At the DFT-r2SCAN level, RaBaHf2O6 (space group #225) shows a heat of formation of -3.61 eV per atom.
At the DFT-PBEsol level, Pb2YOF5 (space group #44) shows a heat of formation of -2.85 eV per atom.
According to r2SCAN+rVV10, KBa2Pt3Sb3 (space group #193) has a heat of formation of -0.84 eV per atom.
At the DFT-r2SCAN level, Ni2BO4 (space group Fd-3m) shows a heat of formation of -1.48 eV per atom.
According to r2SCAN+rVV10, MnInAlSe4 (space group #82) has a heat of formation of -0.87 eV per atom.
According to DFT-r2SCAN, LuZrCo2Si6 (space group #63) (no spin) has a heat of formation of -0.60 eV per atom.
According to rev-vdW-DF2, TlIrBr6 (space group #166) has a heat of formation of -0.31 eV per atom.
According to DFT-r2SCAN, Li2CAs2 (space group I4/mmm) has a heat of formation of 0.10 eV per atom.
According to DFT-PBE, Be2BO2N (space group #156) has a heat of formation of -2.14 eV per atom.
According to PET-OMAD-S (machine-learned potential), ordered Cs0.75Rb0.25I (space group #221) has a heat of formation of -1.65 eV per atom.
According to DFT-r2SCAN, AgLaSe2 (space group #14) has a heat of formation of -1.53 eV per atom.
According to DFT-r2SCAN, LaIr2Si2N (space group #139) has a heat of formation of -1.26 eV per atom.
At the DFT-r2SCAN level, Be7BAs3 (space group #160) shows a heat of formation of -0.04 eV per atom.
According to DFT (LDA), Sc2Au (space group #139) has a heat of formation of -0.53 eV per atom.
According to DFT-r2SCAN, SrAl2O4 (strontium monoaluminate) (space group #82) has a heat of formation of -3.26 eV per atom. As measured, SrAl2O4 (P21) has a formation enthalpy of -2325 kJ/mol (298 K, Barin's thermochemical tables).
At the DFT-r2SCAN level, L12 yttrium trialuminide shows a heat of formation of -0.43 eV per atom. Measurements on YAl3 (P63/mmc) find a formation enthalpy of -185.6 kJ/mol (Calvet calorimetry).
At the r2SCAN+rVV10 level, ThAlH (space group Cmcm) shows a heat of formation of -0.54 eV per atom.
According to r2SCAN+rVV10, TlLuO2 (space group #166) has a heat of formation of -2.61 eV per atom.
According to DFT-PBEsol, GeP3 (germanium triphosphide) (space group #166) has a heat of formation of -0.06 eV per atom.
At the DFT-PBE level, ZrTaSi2 (space group #166) (remark: doubtful: it includes the strain energy of another functional's geometry) shows a heat of formation of -0.40 eV per atom.
At the r2SCAN+D4 level, PNH2F2 (space group P21/m) shows a heat of formation of -1.29 eV per atom.
At the r2SCAN+rVV10 level, Cu2Ga4Te7 (space group #5) shows a heat of formation of -0.35 eV per atom.
At the DFT-r2SCAN level, BaSn4Te3S2 (space group R-3m) shows a heat of formation of -0.69 eV per atom.
At the r2SCAN+rVV10 level, ZrTeSe (space group #12) shows a heat of formation of -1.23 eV per atom.
At the DFT-r2SCAN level, LiRu2Sn (space group Fm-3m) shows a heat of formation of 0.06 eV per atom.
At the DFT-PBE level, Li5AlS4 (space group #11) shows a heat of formation of -1.32 eV per atom.
At the r2SCAN+rVV10 level, RaUO4 (space group #166) shows a heat of formation of -3.32 eV per atom.
At the DFT-r2SCAN level, LaH3 (space group Fm-3m) shows a heat of formation of -0.68 eV per atom.
According to r2SCAN+U+rVV10, Cu2CoBr4 (space group #121) has a heat of formation of -0.46 eV per atom.
According to DFT-r2SCAN, TaNiIr2 (space group #40) has a heat of formation of -0.58 eV per atom.
At the vdW-DF-cx level, MgAl2H8 (magnesium tetrahydroaluminate) (space group #1) shows a heat of formation of -0.02 eV per atom. As measured, MgAl2H8 (P-3m1) has a formation enthalpy of -96.6 kJ/mol (single crystal).
At the r2SCAN+U level, BeFeF4 (space group #141) shows a heat of formation of -2.99 eV per atom.